## CdCu2S2 (No. 139)
DFT (PBEsol) results
volume: 16.2 Å³ per atom

## ZnNi(CN)4 (Pccm)
r2SCAN meta-GGA results
formation energy: 0.17 eV per atom

## LiH2AsO4 (P42cm)
r²SCAN+rVV10 results
net magnetic moment: 0.00 μB per atom

## RbN3 (No. 123)
r²SCAN+rVV10 results
highest vibration at Γ, without the longitudinal shift: 2139 cm⁻¹
scattering efficiency of the strongest Raman line between 120 and 400 cm⁻¹: 0.0 10⁻⁹ per cm and steradian
scattering efficiency of all the Raman lines between 120 and 400 cm⁻¹, longitudinal ones aside: 0.0 10⁻⁹ per cm and steradian
experiment: RbN3 (I4/mcm): highest zone-centre phonon 2008 cm⁻¹ (infrared)

## tetragonal PbTiO3 (P4mm), at 12 GPa
HSE06 hybrid DFT results
calculated smallest direct gap: 2.765 eV

## P8S3 (R3)
r²SCAN+rVV10 results
net magnetic moment: 0.00 μB per atom

## LiEu3N2 (No. 164)
r2SCAN meta-GGA results
density: 6.04 g/cm³
energy above competing phases: 1 meV/atom
cohesive energy: 3.82 eV/atom
states at Fermi level: 0.90 per eV per atom

## YOs4Sb12 (No. 204)
PET-OMAD-S (machine-learned potential) results
lowest optical phonon at the zone centre (negative if imaginary): -53.07 cm⁻¹